When vacancy-ordered double perovskite Cs2SnCl6 (Fm-3m) (-1% biaxial strain in the (001) plane) is calculated with HSE06@PBE, the computed direct gap E_g,dir is 3.973 eV. As measured, unstrained Cs2SnCl6 (Fm-3m) has an optical gap of 4.39 eV (powder, UV-vis absorption edge).
We ran r2SCAN on triclinic Al4 Cu3 O12 Y1 (P-1) (remark: the magnetic order is undecided) and found that its maximum local moment m_max is 1.03 Bohr magnetons, its saturation magnetisation μ_0M_s is 0.13 T and its magnetic energy difference ΔE = E_other − E_FM (lowest-energy other order) is 0.0 meV per magnetic atom.
When ErMoC2 (Pnma) is calculated with anisotropic Eliashberg theory in r2SCAN, the anisotropic Eliashberg T_c (r2SCAN) is 3.1 K.
When orthorhombic Ga1 Na1 S1 (Cmcm) is calculated with r2SCAN, the volume is 20.8 Å³ per atom.